Simulation summary

Task: estimate the rVV10 result for CoRhO4 in P2/m (remark: doubtful).
Answer: volume 11.0 Å³ per atom

Q: What does Boltzmann equation in r²SCAN give for Cu$_2$CdSiTe$_2$S$_2$ in C2, No. 5?
A: The r2SCAN coherence fraction κ$_C$/(κ$_P$ + κ$_C$) at room temperature is 1.93 %, the ratio of largest to smallest principal lattice thermal conductivity at room temperature from the phonon Boltzmann equation at the r²SCAN level is 1.13, the lattice thermal conductivity along the least conductive direction at room temperature (BTE, r2SCAN) is 3.47 W m-1 K-1, the mode-averaged phonon linewidth normalized by frequency at room temperature with the r2SCAN meta-GGA is 2.8 % and the isotropic average of the lattice thermal conductivity tensor at room temperature (Boltzmann transport, r2SCAN meta-GGA) is 3.75 W m-1 K-1.

Q: What does r²SCAN+rVV10 give for La$_8$SbAs$_3$Te$_4$ in R$\bar{3}$m, No. 166?
A: The EFG V$_{zz}$ (Sb) is 1.65 ×10²¹ V/m², the quadrupole asymmetry parameter for antimony is 0.00, the magnitude of e²qQ/h at the Sb site is 21.7 MHz, the highest NQR transition frequency for Sb is 6.51 MHz, the EFG V$_{zz}$ (As) is 0.94 ×10²¹ V/m² and the quadrupole asymmetry parameter for arsenic is 0.17.

Task: estimate the r²SCAN with HSE06 band edges result for the silicon self-interstitial in TiSi$_2$O$_6$ in C2/c, No. 15.
Answer: unpaired electron number in the q = +4 state 0.00, unpaired electron number in the q = +2 state 0.00 and unpaired electron number in the q = +1 state 1

Q: What does r2SCAN meta-GGA give for amorphous Cu-Nb-Ti-Zr-Co (22.5 at.% Nb, 22.5 at.% Ti, 22.5 at.% Zr and 10 at.% Co, balance Cu) (remark: a learned potential made the glass)?
A: The constant-volume specific heat (harmonic approximation, 100 K) is 0.228 J/(g K), the constant-volume specific heat (harmonic approximation, 150 K) is 0.282 J/(g K), the constant-volume specific heat (harmonic approximation, 200 K) is 0.307 J/(g K), the constant-volume specific heat (harmonic approximation, 250 K) is 0.320 J/(g K), the constant-volume specific heat (harmonic approximation, 300 K) is 0.327 J/(g K) and the constant-volume specific heat (harmonic approximation, 400 K) is 0.334 J/(g K).

Q: What does r2SCAN meta-GGA give for Ti$_2$VW in F$\bar{4}$3m, No. 216?
A: The formation energy from the elements is 0.03 eV atom⁻¹.

Task: estimate the r²SCAN+rVV10 result for Sr$_2$Ca$_2$Sb$_2$O in I4/mmm, No. 139.
Answer: conduction-band effective mass 0.23 m_0

Task: estimate the r²SCANh result for tetragonal dimagnesium titanate.
Answer: formation energy from the elements -3.19 eV atom⁻¹
Experiment gives Mg2TiO4 (alloy, Fd-3m) a formation enthalpy of -3.203 eV/atom (298 K, quoted from thermochemical tables).

Q: What does r2SCAN meta-GGA give for MgPd8As2 in Cm?
A: The magnitude of e²qQ/h at the As site is 42.7 MHz and the highest NQR transition frequency for As is 22.8 MHz.

Task: estimate the r2SCAN meta-GGA result for Zr$_6$Zn$_5$In in Immm, No. 71.
Answer: mean Bader charge on zirconium atoms 1.05 e, mean Bader charge on zinc atoms -1.03 e and mean Bader charge on indium atoms -1.15 e

Task: estimate the r2SCAN meta-GGA result for amorphous Co60B28Ni12 (remark: a learned potential made the glass).
Answer: material density 8.13 g/cm3

Task: estimate the r²SCAN+rVV10 result for K$_2$Pb$_2$O$_3$(310) surface in I2$_1$3, No. 199.
Answer: surface energy per unit area 0.58 J m-2

Q: What does r²SCAN+rVV10 give for TiAl(101) deposited on Mg$_2$NF(100)?
A: The shortest distance across the interface is 1.94 Å and the dipole-induced potential shift at the interface is 1.81 eV.

Q: What does HSE06 hybrid DFT give for Rb$_3$Sc$_2$CrTe$_6$ in C2/m, No. 12?
A: The theoretical energy band gap is 1.15 eV.

Task: estimate the r²SCAN + spin-orbit coupling result for p-type carriers in BaCu$_2$SiS$_4$ in I222, No. 23.
Answer: Seebeck coefficient S at room temperature and doping concentration 1e+18 cm⁻³ 438 μV/K, Seebeck coefficient S at room temperature and doping concentration 1e+19 cm⁻³ 245 μV/K, Seebeck coefficient S at room temperature and doping concentration 1e+20 cm⁻³ 88 μV/K and Seebeck coefficient S at room temperature and doping concentration 1e+21 cm⁻³ 21 μV/K

Task: estimate the PBE0 result for magnesium substituting for aluminum neighboring chlorine substituting for oxygen in α-aluminum(III) oxide in R$\bar{3}$c, No. 167.
Answer: ε(2+/0) − E$_v$ 0.98 eV

Task: estimate the DFT (PBEsol) result for Sr4Zn3Si in Pmm2.
Answer: volume 29.5 Å³ per atom

Q: What does r²SCAN with HSE06 band edges give for In on Ge's site in NbRhGe in F-43m (in the growth that favours it most)?
A: The defect formation energy at mid-gap is 0.88 eV.

Q: What does r2SCAN meta-GGA give for BaSnV2O8 in P-3?
A: The EFG V$_{zz}$ (Ba) is -9.29 ×10²¹ V/m², the quadrupole asymmetry parameter for barium is 0.00, the magnitude of e²qQ/h at the Ba site is 53.0 MHz, the highest NQR transition frequency for Ba is 26.5 MHz, the EFG V$_{zz}$ (Sn) is -4.43 ×10²¹ V/m² and the quadrupole asymmetry parameter for tin is 0.00.

Task: estimate the r2SCAN meta-GGA result for MnPt$_4$Zn$_5$ in Pmma, No. 51.
Answer: manganese 3d density of states at the Fermi energy per eV per manganese atom 0.54, platinum 5d density of states at the Fermi energy per eV per platinum atom 0.25 and zinc 3d density of states at the Fermi energy per eV per zinc atom 0.010

Q: What does r2SCAN meta-GGA give for SrCu$_2$SiSSe$_3$ in P1, No. 1?
A: The theoretical energy band gap is 1.45 eV.

Task: estimate the r²SCAN+rVV10 result for LiAlSi(100) deposited on Ca$_4$P$_2$O(101).
Answer: separation work 1.58 J m-2, shortest distance across the interface 2.39 Å and dipole-induced potential shift at the interface 1.61 eV

Task: estimate the r2SCAN meta-GGA result for Pt$_5$Ga$_3$ in Cmmm, No. 65.
Answer: platinum 5d density of states at the Fermi energy per eV per platinum atom 0.29, gallium 4s density of states at the Fermi energy per eV per gallium atom 0.040 and gallium 4p density of states at the Fermi energy per eV per gallium atom 0.23

Q: What does r2SCAN meta-GGA give for FeRhPd$_2$ in P4mm, No. 99?
A: The G-modulus is 59.5 GPa, the Young's modulus is 161 GPa, the transverse contraction ratio is 0.36, the D$_{calc}$ is 10.8 g/cm3, the bulk modulus (K) is 185 GPa and the universal anisotropy index A^U is 2.1.